Formula, Space group, System, experimental value, Method, Remark, Result
AuVF6, R-3, "+3% uniaxial strain along [0001], other dimensions held", -, M05-2X, -, computed smallest direct gap 5.195 eV
KRbCu2C4 (potassium rubidium copper carbide), P4/mmm, -, -, HSE06, -, computed smallest direct gap 3.227 eV; median energy of the optical transitions 5.871 eV
LaScIn2O6 (lanthanum scandium indium oxide), R-3, uniaxially strained by -0.8% along [11-20], -, r2SCAN+rVV10, -, computed smallest direct gap 3.447 eV
orthorhombic BaSi2, -, -, "BaSi2 (Pnma): smallest direct gap 1.39 eV (film, 500 nm, 295 K, direct absorption edge from photocurrent spectrum)", HSE06, -, computed smallest direct gap 1.383 eV
β-PtO2, -, -, -, r2SCAN, -, computed smallest direct gap 1.060 eV
Nb2IrSi2 (niobium iridium silicide), P4/mbm, "(100) facet, 12.2 Å thin film", -, HSE06, doubtful, computed smallest direct gap 0.391 eV
Be2Sn2P3Sb, C2, -, -, HSE06, -, computed smallest direct gap 1.137 eV; hole mass (harmonic mean over directions) 0.191 m_e
NaAl2S3I, Cm, "-2.25% (001) biaxial strain, out-of-plane dimension fixed", -, mBEEF, doubtful: the cell may not be fully relaxed, computed smallest direct gap 3.258 eV
HgCd3S4 (mercury cadmium sulfide), P-4m2, using the HgZn3S4 cell parameters, -, HSE06@PBE, -, computed smallest direct gap 1.932 eV
PbBeZn2Te4, P3m1, -, -, GLLB-SC, -, computed smallest direct gap 1.772 eV
ZnSeF, C2, "+2.4% (001) biaxial strain, out-of-plane dimension fixed", -, DD-RSH-CAM, -, computed smallest direct gap 4.063 eV
Ga2S2Se, R-3m, -, -, HSE06+D3(BJ), doubtful, computed smallest direct gap 0.901 eV